DFT results

CaNi2O4 (space group Pbcm, No. 57); r2SCAN+U; Bader volume averaged over Ca sites: 10.4 Å³; Bader volume averaged over Ni sites: 8.0 Å³; Bader volume averaged over O sites: 11.1 Å³
CaMgAuIn, (110) film, about 12 Å thick, orientation given in the ordered crystal's axes, with aluminum in place of the outermost indium; HSE12s; D(E) averaged from about 0.2 eV below to about 0.2 eV above EF: 0.430 states/eV per atom
CsCo(SeO4)2 (space group P-1, No. 2); r2SCAN+U; Bader volume averaged over Cs sites: 36.8 Å³; Bader volume averaged over Co sites: 7.5 Å³; Bader volume averaged over Se sites: 8.4 Å³; Bader volume averaged over O sites: 16.0 Å³
VW2MoSe8 (space group Imm2, No. 44); r2SCAN+D3(BJ); D(E) averaged from about 0.4 eV below to about 0.4 eV above EF: 0.326 states/eV per atom
SrPdGaGe2 (space group I-4m2); r2SCAN; minimum Ge–Ge interatomic distance: 2.57 Å; NN Ga–Ge separation: 2.58 Å; NN Pd–Ge separation: 2.58 Å; NN Sr–Ge separation: 3.32 Å
CaLaY14 (space group Amm2, No. 38); r2SCAN; μ_0M_s: 0.024 T
TiV2AuN (space group P4/mmm, No. 123); r2SCAN; density of states at the Fermi energy including spin-orbit interaction: 0.36 per eV per atom
Li2SeO4·H2O (space group P2_1, No. 4), holes; HSE06+SOC (remark: The holes are so heavy that they may hop rather than move in bands, which the calculation assumes); thermopower S with 1e+18 carriers/cm³ at 300 K: 819 μV K⁻¹; thermopower S with 1e+19 carriers/cm³ at 300 K: 621 μV K⁻¹; thermopower S with 1e+20 carriers/cm³ at 300 K: 422 μV K⁻¹; thermopower S with 1e+21 carriers/cm³ at 300 K: 223 μV K⁻¹
Sr3Al2O5Cl2 (space group P2_12_12_1, No. 19); r2SCAN; effective electron mass in the a direction: 0.41 m0; electron effective mass along [001]: 0.42 m0; electron effective mass along b: 0.42 m0
RuB (space group P63/mmc); r2SCAN; visible light transmission (VLT) through a 10 nm film: 26 %; width of the hyperbolic region: 0.69 eV; average interband dielectric loss factor ε″ over the 800–2500 nm band: 1.6
zinc-blende CdTe (space group F-43m, No. 216), ε = +1.6% along [110], all other strain components zero; PBEsol; lowest zone-centre optic mode frequency (negative when imaginary): 137.2 cm^-1
SnGe2F8 (space group C2/m, No. 12); r2SCAN+rVV10 (remark: elastically unstable); stiffness coefficient c11: 48.7 GPa; stiffness coefficient c12: 2.6 GPa; stiffness coefficient c13: 15.2 GPa; stiffness coefficient c22: 121 GPa; stiffness coefficient c23: 14.3 GPa; stiffness coefficient c33: 32.3 GPa
Mn3RuPt12 (space group P4/mmm, No. 123); r2SCAN; 3d-projected local density of states at the Fermi level per eV per manganese atom: 0.16; 4d-projected local density of states at the Fermi level per eV per ruthenium atom: 0.98; 5d-projected local density of states at the Fermi level per eV per platinum atom: 0.74
Ag3As11 (space group Cm, No. 8); r2SCAN+rVV10; stiffness coefficient c11: 121 GPa; stiffness coefficient c12: 21.8 GPa; stiffness coefficient c13: 32.7 GPa; stiffness coefficient c22: 62.5 GPa; stiffness coefficient c23: 34.9 GPa; stiffness coefficient c33: 65.8 GPa
amorphous Sn0.5Zn0.34Al0.16O1.58; r2SCAN+rVV10 (remark: a learned potential made the glass); ε∞: 4.03; static dielectric constant: 14.9
Ba2GaWO6 (space group R-3m, No. 166); r2SCAN+U; pressure derivative of the band gap: 3.6 meV/GPa; calculated band-gap deformation potential dE_g/d ln V: -0.49 eV; calculated logarithmic volume derivative of the minimum direct bandgap: -1.09 eV; fractional change in magnetic moment per fractional change in volume: 0.14; inverse volume compressibility: 136 GPa
Zr4NbC5 (space group R-3m), N substituting for C (site 1 of 3), 20% N; r2SCAN; D(E) averaged from about 0.4 eV below to about 0.4 eV above EF: 0.236 states/eV per atom
KCu4AsS4 (space group P2_1, No. 4), S-site vacancy, Wyckoff position 2a at (0.34, 0.44, 0.95), chemical potentials most favourable to the defect; r2SCAN with HSE06 band edges (remark: further charges may be stable); E_form at the VBM (q = +2): 1.40 eV; E_form at the VBM (q = +1): 0.44 eV; E_form at the VBM (q = 0): 1.30 eV
diamond cubic Si (space group Fd-3m, No. 227); PET-OMAD-S (machine-learned potential); atomic volume: 20.1 A^3/atom; vs experimental value: volume = 20.02 Å³/atom (diffraction)
BaNaMg2In2 (space group P-3m1, No. 164); LDA; D(E) averaged from about 0.2 eV below to about 0.2 eV above EF: 0.668 states/eV per atom
Sr2CaBN3 (space group P4/mmm, No. 123), N-site vacancy, site 1a: 0 0 0; r2SCAN with HSE06 band edges (remark: further charges may be stable); E(2+/3+) - E_VBM: 0.36 eV; E_CBM - E(2+/3+): 1.34 eV; E(+/2+) - E_VBM: 1.32 eV; E_CBM - E(+/2+): 0.38 eV; E(0/+) - E_VBM: 1.70 eV; donor ionization energy (0/+): 0.00 eV
Fe2MnSi (space group Fm-3m, No. 225); vdW-DF2 (remark: in its own antiferromagnetic order); magnetization M: 0.00 μB per atom; vs experimental value: saturation moment per atom = 0.575 μB (saturation magnetization)
Cu2HgSiSeS2Te (space group Cm, No. 8), uniaxial strain ∥ [100]: -0.5%; PBEsol; elastic strain energy: 0.158 meV per atom; uniaxial stress σ (positive in tension): -0.469 GPa
HfC/AlGaN2(000-1) stack; r2SCAN; interfacial energy γ: 0.56 J m⁻²
K2HgBr2Cl2 (space group Pbam, No. 55); HSE06; calculated bandgap energy: 3.28 eV
ZnBe2Se3 (space group Cc, No. 9), F replacing Se, Wyckoff position 4a at (0.14, 0.1, 0.39), chemical potentials most favourable to the defect; r2SCAN with HSE06 band edges; E_form at the VBM (q = +1): 0.43 eV; E_form at the VBM (q = 0): 2.66 eV; E_form at the VBM (q = -1): 4.37 eV
VSi(PO4)2 (space group Pccn, No. 56); r2SCAN+U; ρ: 2.73 g/cm³; energy relative to competing phases: 110 meV per atom
RbCuBr2F (space group P21/m); r2SCAN+rVV10; average electron effective mass: 6.10 m0
amorphous In0.66Ga0.22Si0.12O1.56; r2SCAN (remark: a learned potential made the glass); static dielectric constant: 14.846
CoAm2(SO4)2(TeO3)2 (space group P-1, No. 2); r2SCAN+U; energy offset ΔE to the next same-spin valence band: 0.02 eV; absolute energy difference between the majority- and minority-spin VBMs: 1.04 eV
cubic antiperovskite K3AuO, (2 1 0) slab, terminated by KAu over K2O, from the bulk band edges; HSE06; conduction band minimum below the vacuum level: 1.80 eV
C2H8AgN2O4Re (space group P-1, No. 2); r2SCAN+rVV10; stiffness coefficient c44: 16.3 GPa; stiffness coefficient c55: 7.5 GPa; stiffness coefficient c66: 7.4 GPa; stiffness coefficient c14: -1.7 GPa; stiffness coefficient c15: -1.5 GPa; stiffness coefficient c16: 4.7 GPa